First-principles data

ScAu2Cd (space group Fm-3m) was studied in r²SCAN, where its modulus of rigidity (G) equals 30 GPa and its E-modulus equals 83 GPa.
Within LDA, the (11-20) surface of hexagonal diamond Si (space group P63/mmc) (7.6 Å film, hydrogen-capped) is found to have an E_vac − E_CBM of 3.47 eV.
CaAl2Si2-type Cd2BaAs2 (space group P-3m1) was studied in PBEsol, where its bulk modulus K equals 52 GPa.
Within HSE06, RuGaO4 (space group P2_1/c) is found to have a calculated bandgap energy of 1.74 eV.
Within r2SCAN+rVV10, Li3HS (space group P4/mbm) is found to have a heat of formation of -1.05 eV atom⁻¹.
Within PBEsol, HT-CoLiO2 (+1.5% equibiaxial strain in (0001)) is found to have an ε_⊥ (normal to the (0001) plane) of -0.982 %.
Within B3LYP, CuCl (space group F-43m) is found to have a magnetic moment of 0.00 μ_B/atom.
Al3NiPtCo (space group P4mm) (cell parameters taken from IrPtNiAl3) was studied in PBEsol, where its nearest-neighbor distance averaged over all atoms equals 2.544 Å and its mean distance d_avg of the 14 nearest atoms from the Co site equals 2.699 Å.
BeHPO4·5H2O (space group P1) was studied in r2SCAN+rVV10, where its volumetric mass density equals 1.50 g cm⁻³, its energy relative to the most stable decomposition products equals 14 meV/atom and its E_coh per atom equals 4.13 eV atom⁻¹.
Within r2SCAN+rVV10, Bi4ZnSm2 (space group P-4m2) is found to have a volumetric mass density of 9.92 g cm⁻³, an energy relative to the most stable decomposition products of 30 meV/atom and a total density of states (TDOS) at E_F of 0.28 per eV per atom.
Within r2SCAN+U, FeCa4O5 (space group I4/mmm) is found to have a volumetric mass density of 3.75 g cm⁻³ and an energy relative to the most stable decomposition products of 45 meV/atom.
Within optB86b-vdW, AuLiI4 (space group Pc) is found to have a magnetic moment of 0.00 μ_B/atom.
Within r²SCAN, TeO2 (space group P3_221) is found to have a high-frequency relative permittivity of 4.59, a lowest optical phonon frequency at Γ of 114 cm⁻¹ and a wavenumber of the highest vibrational mode at the Brillouin zone center with TO–LO splitting of 779 cm⁻¹. Measurements on TeO2 (alpha, tetragonal paratellurite, P41212) find an electronic permittivity of 5.38 (single crystal, along c, 300 K, FT-IR reflectance).
Within r²SCAN, ScZr2OsCu2 (space group P4/mmm) is found to have a heat of formation of -0.32 eV atom⁻¹.
Ba2OTe (space group C2/c) was studied in HSE06, where its volume equals 34.8 Å3/atom. In the lab, Ba2OTe (P4/nmm) shows a volume of 31.49 Å³/atom (200 K, diffraction).
GeAsSe (space group Cmc21) was studied in an independent-particle absorption spectrum (r2SCAN+D4, shifted to HSE06's gap) (remark: by direct transitions alone, 0.31 eV above the indirect gap), where its photon energy at which the absorption coefficient reaches 1 μm⁻¹ equals 1.91 eV.
BeLi2F4 (space group Cmcm) was studied in a learned potential, harmonic, on a structure that the potential relaxed and DFT didn't, where its lowest zone-center optical phonon frequency (MLIP, imaginary shown as negative) equals 105 cm⁻¹, its ML-potential frequency of the top Gamma-point phonon excluding the LO shift equals 934 cm⁻¹, its minimum phonon frequency over cell-doubling q-points with a machine-learned interatomic potential (negative values denote imaginary frequencies) equals 70 cm⁻¹, its frequency of the most unstable phonon mode with a machine-learned interatomic potential (negative, or 0 if all modes are stable) equals 0 cm⁻¹, its upper limit of the phonon spectrum predicted by an ML potential equals 986 cm⁻¹ and its average vibrational frequency calculated with a machine-learned force field equals 389 cm⁻¹.
Within r²SCAN, CsCl-type AlPd is found to have a minimum plasma energy over polarizations of 8.29 eV, a planar-surface α_s of 24 %, a plasmonic quality factor −ε_1/ε_2 at 633 nm of 6.05, a power reflection coefficient at 633 nm of 90 %, a daylight transmittance at a film thickness of 10 nm of 77 % and a polarization-dependent reflectance difference (633 nm) of 0 points.
Within HSE06, cubic BaTiO3 (space group Pm-3m) (+1.8% shear strain between [001] and [110]) is found to have a calculated smallest direct gap of 3.185 eV. Experiment gives unstrained BaTiO3 (Pm-3m) a band gap of 3.41 eV (thermal gap from high-temperature equilibrium conductivity (above 600 C), conductivity minimum vs PO2).
Within WC, the (11-20) surface of δ1-MoN (film thickness 12.8 Å) (remark: doubtful: it includes the strain energy of another functional's geometry) is found to have a surface formation energy of 2.21 J m-2.
Within r²SCAN, Na2SiOTe2 (space group P2_1) is found to have a heat of formation of -1.35 eV atom⁻¹.
VTi2C2N (space group I4mm) was studied in PBEsol, where its DOS within ~0.2 eV of E_F equals 0.423 states/eV per atom, its G_Hill equals 211.6 GPa, its aggregate Young's modulus Y (VRH) equals 512.7 GPa, its C11 equals 579.7 GPa, its C12 equals 189.6 GPa and its C13 equals 137.6 GPa.
A sheet of BiSbSeTe2 (space group R3m) (3 ML) was studied in PBE+D3(BJ), where its energy of cleavage equals 0.51 J m-2.
Within MACE-MPA-0 (machine-learned potential), Cd4Sr (space group I4/mmm) is found to have a heat of formation of -0.25 eV atom⁻¹.